Simulation summary

Compound  Symmetry  Case  Theory  Remark  Result  experimental value
Bi2Te3  #160  isolated sheet, 2 layers  HISS  -  computed band gap 1.14 eV  Bi2Te3 (rhombohedral tetradymite, R-3m): band gap = 0.14 eV (film, 10 layers, 300 K, ARPES)
hexagonal Mn3Sn  P63/mmc  -  DFT-r2SCAN  -  rms displacement along one axis at 298 K (Mn) 0.088 Å; rms displacement along one axis at 298 K (Sn) 0.078 Å  -
Ni2P  #189  -  optB86b-vdW  -  spin moment of Ni 0.00 μB  -
La2Co2Cu  #71  -  DFT-r2SCAN  -  plasma frequency 2.32 eV; rms Fermi velocity 2.91 ×10⁵ m/s; resistivity times mean free path 29.8 ×10⁻¹⁶ Ω m²; lowest plasma frequency 2.23 eV; highest plasma frequency 2.42 eV; resistivity times mean free path along best axis 29.3 ×10⁻¹⁶ Ω m²  -
KMg4Sb3  #166  +1% biaxial strain in the (0001) plane  DFT-HSE06  -  lowest optical phonon at the zone centre (negative if imaginary) 48.68 cm⁻¹  -
ZrRh2  #12  -  DFT-r2SCAN  -  volume 16.0 Å³/atom  -
HfSe5  #63  (010) surface plane  r2SCAN+rVV10  -  surface ionization energy 5.27 eV  -
Cu12Mo3O16(SO4)5  #6  -  r2SCAN+U  -  mean Bader basin volume (Cu) 9.9 Å³; mean Bader basin volume (Mo) 10.8 Å³; mean Bader basin volume (S) 3.5 Å³; mean Bader basin volume (O) 14.0 Å³  -
Ruddlesden-Popper Ba2ZrO4  #139  Ag-on-Zr substitution (Ag_{Zr}), 1 in 5  DFT-HSE06  -  computed widest gap near the Fermi level 2.735 eV; computed gap between filled and empty levels 1.773 eV; net spin moment of the cell 1 μB; largest spin moment on one atom 0.336 μB  -
stannite Cu2ZnGeSe4  #121  Te-on-Cu substitution (Te_{Cu}), 1 in 10  DFT (LDA)  doubtful: it includes the strain energy of another functional's geometry  substitution energy 2.50 eV  -
RbGeVTe3  P21/m  -  r2SCAN+rVV10  -  electron mass (along b) 3.3 m_e; electron mass (along a) 6.3 m_e  -
MgCuP  #62  electrons in the conduction band  r2SCAN+SOC  The undoped crystal's own electrons and holes change the coefficient by 10 μV/K or more up to 10¹⁸ per cm³ at 300 K, up to 10¹⁹ at 600 K and up to 10²⁰ at 900 K, and the second set's often at heavier doping and lower temperature too. Those values hang on the gap, and on giving electrons and holes the same relaxation time. r2SCAN usually makes a gap too narrow. HSE06 gives these bands a gap of 0.50 eV  Seebeck coefficient at 900 K (doping 1e+18 per cm³) -16 μV/K; Seebeck coefficient at 900 K (doping 1e+19 per cm³) -66 μV/K; Seebeck coefficient at 900 K (doping 1e+20 per cm³) -163 μV/K  -
Cs2ZnPdCl6  #139  -  r2SCAN+rVV10  -  mean Bader charge (Cs) 0.88 e; mean Bader charge (Zn) 1.18 e; mean Bader charge (Pd) 0.71 e; mean Bader charge (Cl) -0.61 e  -
AuBi  #194  -  r2SCAN-L  -  density of states within about 0.2 eV of the Fermi level 0.418 states/eV per atom  -
RbNaZrO3  #15  -  DFT-HSE06  -  computed least direct gap 5.42 eV; computed band gap with spin-orbit coupling 5.35 eV  -
Ga3AlP4  #121  P-on-Ga antisite defect (P_{Ga}), site 2a at 0 0 0, in the growth that favours it most  r2SCAN with HSE06 band edges  -  formation energy with Fermi level at valence band top (charge +2) -0.35 eV; formation energy with Fermi level at valence band top (charge +1) 0.67 eV; formation energy with Fermi level at valence band top (charge 0) 2.02 eV; formation energy with Fermi level at valence band top (charge -1) 4.02 eV; formation energy with Fermi level at valence band top (charge -2) 6.36 eV; formation energy with Fermi level at valence band top (charge -3) 9.40 eV  -
Cr6SbSe5  P-62m  -  r2SCAN+rVV10, by a search for non-collinear orders  -  net moment with spins free to turn 23.00 μB per formula unit  -
Cu2CdPbS2Te2  #42  at 2 GPa  DFT (LDA)  -  lowest optical phonon at the zone centre (negative if imaginary) 41.67 cm⁻¹  -
K2PuHfSe4  P2/m  -  r2SCAN+rVV10  -  sizes of spin moments (with spin-orbit coupling, Pu) 4.84 μB; sizes of spin moments (with spin-orbit coupling, Hf) 0.16 μB; net spin moment (with spin-orbit coupling) 5.57 μB per formula unit  -
Ca2CoTe4O10Cl2  #2  -  r2SCAN+U  -  mean Bader basin volume (Ca) 12.1 Å³; mean Bader basin volume (Co) 9.5 Å³; mean Bader basin volume (Te) 18.9 Å³; mean Bader basin volume (Cl) 29.7 Å³; mean Bader basin volume (O) 14.9 Å³  -
Sn2S2SeTe  P3m1  -  rVV10  -  bulk modulus 32 GPa  -
In2S5  #9  -  r2SCAN+SOC  -  undoped carriers of each sign (900 K) 1.6e+16 per cm³  -
V6CoNi  #200  -  DFT-r2SCAN  -  nearest neighbours (V–V) 2.30 Å; nearest neighbours (V–Co) 2.58 Å; nearest neighbours (V–Ni) 2.59 Å  -
Fe2NiSi  P4/mmm  -  DFT (LDA)  -  volume 10.4 Å³/atom  -
Ba3FeNb2O9  #164  -  DFT-r2SCAN  -  largest atomic moment 3.54 μB; magnetisation 0.23 T; lead of parallel spins over the best other order 7 meV per magnetic atom  -
Ti2CoIr  #225  -  DFT-r2SCAN  -  site moments (Ti) 0.05 μB; site moments (Co) 1.63 μB; site moments (Ir) 0.13 μB  -
PbSb2Te4  #166  hole carriers  r2SCAN+SOC  The undoped crystal's own electrons and holes change the coefficient by 10 μV/K or more up to 10¹⁸ per cm³ at 300 K, up to 10¹⁹ at 600 K and up to 10²⁰ at 900 K, and the second set's often at heavier doping and lower temperature too. Those values hang on the gap, and on giving electrons and holes the same relaxation time. r2SCAN usually makes a gap too narrow. HSE06 gives these bands a gap of 0.12 eV  Seebeck coefficient at 900 K (doping 1e+18 per cm³) 19 μV/K; Seebeck coefficient at 900 K (doping 1e+19 per cm³) 81 μV/K; Seebeck coefficient at 900 K (doping 1e+20 per cm³) 214 μV/K; Seebeck coefficient at 900 K (doping 1e+21 per cm³) 104 μV/K  -
CuNiMnTe3  #11  -  r2SCAN+rVV10  -  nearest neighbours (Ni–Te) 2.50 Å; nearest neighbours (Cu–Te) 2.59 Å; nearest neighbours (Ni–Mn) 2.68 Å  -
Al3B2As5  #44  -  DFT-PBEsol  -  mean electron effective mass 0.32 m_e  -
Nb2AuSn  #139  -  PBEsol+SOC  -  superconducting temperature at other mu star (0.10) 0.00 K; superconducting temperature at other mu star (0.16) 0.00 K  -
h-BN  P63/mmc  B on N's site next to Mg on B's site  DFT-HSE06  -  metastable transition level above valence band (-1/-2) 5.23 eV; metastable transition level below conduction band (-1/-2) 0.32 eV  -
K3Cu2FeCl9  C2/m  -  r2SCAN+U  -  net magnetic moment 0.00 μB/atom  -